Simulation summary

| Compound | Symmetry | Case | Method | Atomic volume [Å3/atom] | experiment |
|---|---|---|---|---|---|
| tetragonal YScIn₂N₄ | P4/mmm | (001) in-plane biaxial strain of +1.2% | PET-OMAD-S (machine-learned potential) | 13.0 | - |
| orthorhombic Cu₂Ni₂InSb | Imm2 | superlattice, 1/1 stacking | MACE-MPA-0 (machine-learned potential) | 15.0 | - |
| CsNaSe | P4/nmm | - | r2SCAN+rVV10 | 32.8 | volume 33.56 Å³/atom (diffraction) |
| monoclinic C₂₄H₁₆S₂ | P2₁/c | at a pressure of 1 GPa | r2SCAN+D3(BJ) | 9.0 | C24H16S2 (P21/c) at ambient pressure: volume 10.14 Å³/atom (293 K, diffraction) |
| tetragonal LiAgAl₂Se₄ | I-4 | - | r2SCAN | 23.9 | - |
| hexagonal Ag₃Au | P6₃/mmc | - | EAM (force field) | 16.9 | - |
| monoclinic AuIn₂PuO₈ | C2/m | - | r2SCAN+U | 13.4 | - |
| monoclinic Y₂CrO₆ | C2/c | - | r2SCAN | 12.3 | - |
| LaY3 | P63/mmc | - | r2SCAN | 35.3 | - |
| triclinic AgAuHgO₄ | P-1 | - | MACE-MPA-0 (machine-learned potential) | 13.8 | - |
| orthorhombic PbZn₄S₄Te | Imm2 | - | HSE06 | 24.0 | - |
| orthorhombic Ba₄AsCl₅ | Immm | - | r2SCAN+D3(BJ)-ATM | 36.1 | - |
| orthorhombic Ca₃SO₅ | Imm2 | - | HSE06 | 14.5 | - |
| CsKSn2As2 | P3m1 | - | PBEsol | 32.9 | - |
| rhombohedral TiSb(PO₄)₃ | R3c | - | r2SCAN | 13.6 | - |
| orthorhombic Sr₂MnTiO₅ | Ima2 | - | r2SCAN+U | 13.7 | - |
| cubic LaSc₃O₆ | Ia-3 | - | r2SCAN | 13.4 | - |
| orthorhombic TiWCoCu | Pmmm | -1% uniaxial deformation along [001] | HSE06 | 13.1 | - |
| tetragonal ordered Hf₀.₅Ti₀.₅NiGe₂ | P4mm | - | r2SCAN | 15.1 | - |
| orthorhombic Sc₃NiCu₂ | Cmmm | at a pressure of 4 GPa | r2SCAN | 15.9 | - |
| tetragonal SnCdTeSe | P4/mmm | at a pressure of 2 GPa | PBEsol | 25.8 | - |
| rhombohedral Ca₂BiSbO₆ | R3 | - | r2SCAN | 14.2 | - |
| orthorhombic TaCoNiCu | Pmmm | - | PBEsol | 12.2 | - |
| tetragonal LiSr₂BiO | P4/mmm | - | r2SCAN | 24.0 | - |
| CdS | P42/mnm | -2.4% uniaxial strain along [110] | PET-MAD-S 1.6 (machine-learned potential) | 26.3 | unstrained CdS (F-43m): volume 24.81 Å³/atom (diffraction) |
| hexagonal Na3P | P63/mmc | - | r2SCANh | 23.0 | volume 23.32 Å³/atom (165 K, diffraction) |
| monoclinic La₂CeBr₆ | C2/m | - | r2SCAN+rVV10 | 33.1 | - |
| Sc2TiSi | Pbcm | - | r2SCAN | 20.0 | - |
| monoclinic Sr₂SnGeN | P2₁/m | - | r2SCAN+rVV10 | 25.1 | - |
| orthorhombic Ca₂MgSe₃ | Immm | - | MACE-MPA-0 (machine-learned potential) | 24.8 | - |
| Cs2KInCl6 | R-3 | - | BLYP | 36.7 | - |
| hexagonal Ba(N₃)F | P6₃/mmc | - | HSE06 | 19.8 | - |